Calculated properties

r2SCAN+rVV10 with HSE06 band edges run on wurtzite InAs (P63mc), In vacancy, in the growth that favours it most finished: defect formation energy of the +1 charge state for E_F at the valence band edge = 2.19 eV, defect formation energy of the 0 charge state for E_F at the valence band edge = 2.65 eV, defect formation energy of the -3 charge state for E_F at the valence band edge = 4.21 eV
r2SCAN run on BiGa2S4 (P4/nnc), at 600 K finished: median velocity of phonons carrying heat along the worst-conducting direction = 1.5 km/s, median phonon lifetime (heat-carrying modes, minimum-κ direction) = 23 ps
PET-OMAD-S (machine-learned potential) run on hexagonal Nb5AlC2 (P-6m2) finished: lowest Γ-point phonon frequency excluding acoustic modes (imaginary reported as negative) = -37.78 cm^-1
r2SCAN run on monoclinic Ba2Zn(BO3)2 (C2/m) finished: E_above_hull = 19 meV/atom, E_coh = 5.90 eV/atom, ρ = 5.47 g cm⁻³
r2SCAN run on monoclinic KPr(CO3)2 (C2/c) finished: n-type DOS effective mass = 1.6 mₑ, effective conduction band density of states (300 K) = 5.2e+19 cm^-3, energy of the next conduction band above the lowest one = 0.24 eV, hole effective mass m_h* = 5.2 mₑ, hole DOS effective mass = 6.7 mₑ, effective DOS N_v (T = 300 K) = 4.3e+20 cm^-3
PBEsol run on orthorhombic CsSc3O5 (Pmmm) finished: theoretical smallest direct band-gap energy E_g,dir = 3.72 eV
r2SCAN with HSE06 band edges run on La2Zr2O7 (Fd-3m), Co on Zr's site (remark: further charges may be stable) finished: full width at half maximum of the emission band at 300 K for hole capture at charge -2 = 0.59 eV
HSE06 run on monoclinic Cu2HgGeSe3S (Cm) finished: theoretical smallest direct band-gap energy E_g,dir = 0.62 eV, theoretical E_gap with SO coupling = 0.58 eV, theoretical lowest direct energy gap with spin–orbit effects = 0.58 eV
r2SCAN run on HfTi2AuN (P4/mmm) finished: absorption cross section per unit volume of a small sphere in water from 400 to 700 nm = 15 μm²/μm³, absorption cross section per unit volume of a small sphere in water from 700 to 1350 nm = 4.4 μm²/μm³
r2SCAN + spin-orbit coupling run on monoclinic Y3ScS6 (P2_1/m) finished: intrinsic S(600 K) along the σ_max axis = 693 μV/K, intrinsic S(900 K) along the σ_max axis = -438 μV/K, Seebeck coeff. (intrinsic, 2nd most conductive direction, 600 K) = -642 μV/K, Seebeck coeff. (intrinsic, 2nd most conductive direction, 900 K) = 398 μV/K, thermopower S at 900 K (undoped, direction of third-highest electrical conductivity) = 131 μV/K
PET-OMat-S+D3(BJ) (machine-learned potential) run on rhombohedral MoS2 (remark: without LO-TO splitting) finished: highest-frequency Γ mode without LO–TO splitting = 452 cm^-1 [experiment: MoS2 (P63/mmc): highest zone-centre phonon = 470 cm⁻¹ (300 K, infrared reflectivity)]
r2SCAN run on Zn on an InAlP2(001) substrate finished: interfacial energy = 0.425 J/m^2
r2SCAN run on Li2O2 (P-62m) finished: E_above_hull = 14 meV/atom, E_coh = 3.72 eV/atom, ρ = 2.37 g cm⁻³ [experiment: Li2O2 (P63/mmc): density = 2.3 g/cm³]
r2SCAN run on cubic CaNi4Zn (F-43m) finished: principal component of the electric field gradient at the calcium site = 0.00 ×10²¹ V/m², principal component of the electric field gradient at the nickel site = -1.34 ×10²¹ V/m², Ni-site field-gradient asymmetry parameter = 0.00, absolute value of eQV_zz/h at the nickel nucleus = 5.27 MHz, highest-frequency Ni NQR line = 2.63 MHz, principal component of the electric field gradient at the zinc site = 0.00 ×10²¹ V/m²
PBEsol run on (110)-oriented cubic HfIrCoIn surface (F-43m), 6.7 Å film (remark: doubtful) finished: largest atomic spin magnetic moment = 0.478 μ_B
LDA run on LaSH (P-6m2) (remark: without LO-TO splitting) finished: highest-frequency Γ mode without LO–TO splitting = 1157 cm^-1